Within DFT-r2SCAN, Zn17Al2 (space group R-3m) is found to have a N_3d(EF) of Zn in states/(eV·Zn atom) of 0.009 and a N_3p(EF) of Al in states/(eV·Al atom) of 0.30.
Within DFT-r2SCAN, Fe1 Si1 V6 (space group Pm3̄) is found to have a density of states at the Fermi level of 0.87 per eV per atom.
Within r2SCAN+rVV10, non-crystalline Zr₀.₅La₀.₃₈Si₀.₁₂Ox (remark: a learned potential made the glass) is found to have a mean Born effective charge (BEC) on lanthanum atoms of 4.21 e, a mean Born effective charge (BEC) on oxygen atoms of -2.49 e, a mean Born effective charge (BEC) on silicon atoms of 3.39 e and a mean Born effective charge (BEC) on zirconium atoms of 4.97 e.
In the lab, I3 Pb1 Tl1 (Cmcm) shows a density of 6.44 g/cm³ (X-ray density from unit cell). I3 Pb1 Tl1 (space group Cmcm) was studied in r2SCAN+rVV10, where its energy above the hull (EAH) equals 0.0 meV atom⁻¹, its cohesive energy per atom equals 2.70 eV atom⁻¹, its density equals 6.48 g cm⁻³ and its formation energy with SOC equals -0.647 eV atom⁻¹.
Within r2SCAN+rVV10, Cs1 Eu2 Rb1 Sb2 (space group P4mm) is found to have an effective hole mass parallel to the ab plane of 31 m_0.
Within r2SCAN+rVV10, cubic GaP (110) with a cubic LaMg (110) overlayer is found to have a minimum atom–atom distance between film and substrate of 2.77 angstrom and an interfacial dipole of -1.21 eV.
As measured, Ge3 V5 (P63/mcm) has a volume of 14.23 Å³/atom (diffraction). Within AM05, Ge3 V5 (space group I4/mcm) is found to have a volume of 13.3 A^3/atom.
Within DFT-r2SCAN, ZrTiN (space group C2/m) is found to have a mean imaginary part of the interband dielectric function from 800 to 2500 nm of 27.
Within r2SCAN+rVV10, C₁₈H₁₂FeN₅O₃ (space group P2₁) is found to have a calculated band-gap energy of 1.51 eV.
Cu3 Li1 S4 Ti1 (space group P4̄3m) was studied in DFT-r2SCAN, where its frequency of the lowest Γ-point optical mode (negative values denote imaginary frequencies) equals 82.85 cm⁻¹.
Within r2SCAN+rVV10, single-layer GaS in contact with Pd (110) is found to have an unrelaxed work of separation W_sep of 1.283 J m⁻², an equilibrium interlayer distance deq of 2.071 angstrom and a contact work function of 4.769 eV.
Pmn21 Ag3PS4(010) on I41/a CaMoO4(112) was studied in r2SCAN+rVV10, where its work of separation equals 0.48 J m⁻², its minimum atom–atom distance between film and substrate equals 2.59 angstrom and its interfacial dipole equals 0.28 eV.
Cl3 I1 K2 Pd1 (space group Amm2) was studied in r2SCAN+rVV10, where its volume equals 30.3 A^3/atom.
Within DFT-r2SCAN, Ga1 Ir2 Mn3 Ni6 Sc6 (space group P3̄m1) is found to have a volume of 14.8 A^3/atom.
Within DFT-r2SCAN, Cu1 Ni1 O4 V1 (space group Cmcm) is found to have a density of 5.30 g cm⁻³, a decomposition energy (negative if stable) of 22 meV atom⁻¹ and a cohesive energy per atom of 5.24 eV atom⁻¹.
Cs2 Mn1 O8 Zr3 (space group R3m) was studied in DFT-HSE06, where its maximum absolute site-projected moment within Mn spheres equals 4.20 μ_B.